formula & space group & case & functional & result & expt. \\
\hline
ordered K$_{2.5}$Na$_{0.5}$S$_{2}$O$_{6}$Cl & P4/mnc & - & r²SCAN & mean atomic volume 17 Å3/atom & volume 17.61 Å³/atom (diffraction) \\
film of TiW(100) [bcc (100)] on dihafnium silicide (001) & - & - & r2SCAN+rVV10 & work of separation W$_{sep}$ 4.49 J m⁻²; shortest nearest-neighbour distance across the interface 2.61 Å; work function difference (TiW minus Hf$_{2}$Si) -1.12 eV & - \\
LiCa$_{2}$Pt$_{4}$Ge$_{3}$ & P-4m2 & - & r²SCAN & ρ × λ (worst axis) 29.4 ×10⁻¹⁶ Ω m² & - \\
Yb$_{4}$OCl$_{6}$ & P6$_{3}$mc & - & r2SCAN shifted to the HSE06 gap+SOC & n(0) 1.98; optical dielectric constant 3.93; 589 nm refractive index 2.07; long-wavelength birefringence 0.035; Δn(589 nm) 0.047; threshold energy for direct absorption of 1 per micrometer 3.06 eV & - \\
Ba$_{8}$NiAgAu$_{2}$ & P2/m & - & r²SCAN & Ba 5p electron count per atom (filled states) 6.0; band center ε_5p − E$_{F}$ of occupied Ba states -14.57 eV; Ni 3d electron count per atom (filled states) 9.2; band center ε_3d − E$_{F}$ of occupied Ni states -1.46 eV; Ag 4d electron count per atom (filled states) 9.9; band center ε_4d − E$_{F}$ of occupied Ag states -5.23 eV & - \\
ScHfSb & P4/nmm & - & r²SCAN & mean atomic volume 23 Å3/atom & - \\
Al2Si2O7 & P21/m & - & SevenNet-0 (machine-learned potential) & K$_{0}$ 107 GPa & - \\
CsMn$_{2}$PuCl$_{8}$ & R-3 & - & r2SCAN+U & magnetic moment 1.2 Bohr magnetons per atom & - \\
Ag$_{2}$CdSiTe$_{4}$ & I-42m & substitutional Al impurity at the Si site & HSE06 & (0/−1) level relative to the valence band maximum 0.04 eV; (0/−1) level's depth below the conduction band minimum 1.07 eV & - \\
Ba$_{3}$CaBi$_{2}$O$_{9}$ & P-3m1 & - & r²SCAN & Ba 5p electron count per atom (filled states) 5.9; occupied Ba 5p band centre relative to the VBM -10.73 eV; Bi 6s electron count per atom (filled states) 0.9; occupied Bi 6s band centre relative to the VBM -8.37 eV; Bi 6p electron count per atom (filled states) 1.1; occupied Bi 6p band centre relative to the VBM -3.63 eV & - \\
BaScZn & P4/mmm & - & PET-MAD-S 1.6 (machine-learned potential) & mean atomic volume 29 Å3/atom & - \\
CoPt3 & Pm-3m & -0.5% uniaxial strain along [001] & MS-PBEl & average DOS within approximately ±0.2 eV of the Fermi level 1.359 states/eV per atom; average electron speed at the Fermi level 3.281 10⁵ m/s; electron spin polarization in an energy window around E$_{F}$ -49.07 %; largest on-site spin moment 2.183 Bohr magnetons & unstrained CoPt3 (L1_2 ordered, Pm-3m): ordered moment 1.64 μB (for Co, bulk, chemically ordered, polarized neutron scattering) \\
SrPdBr$_{5}$ & C2/c & - & r2SCAN+rVV10 & hull distance 40 meV per atom; cohesive energy of the solid 3.17 eV per atom; mass per unit volume 4.56 g/cm3 & - \\
Rb2Bi(IO3)5 & Aem2 & - & r²SCAN & NN I–O separation 1.80 Å; NN Bi–O separation 2.38 Å; NN Rb–O separation 2.83 Å & - \\
MgInGaO$_{4}$ & Imma & - & r²SCAN & magnesium electric field gradient (V$_{zz}$) 0.77 ×10²¹ V/m²; EFG asymmetry parameter η at the Mg site 0.30; Mg quadrupolar coupling constant C$_{Q}$ (absolute value) 3.69 MHz; max. NQR freq. (Mg) 1.09 MHz; indium electric field gradient (V$_{zz}$) -2.84 ×10²¹ V/m²; EFG asymmetry parameter η at the In site 0.98 & - \\
Sr4Cu3Ag & Pmm2 & - & r²SCAN & unscreened plasma frequency 4.00 eV; RMS Fermi velocity 5.53 ×10⁵ m/s; electrical resistivity times electron MFP 18.8 ×10⁻¹⁶ Ω m²; lowest Drude plasma frequency 2.99 eV; largest principal plasma frequency 4.73 eV; resistivity × MFP along the best axis 14.3 ×10⁻¹⁶ Ω m² & - \\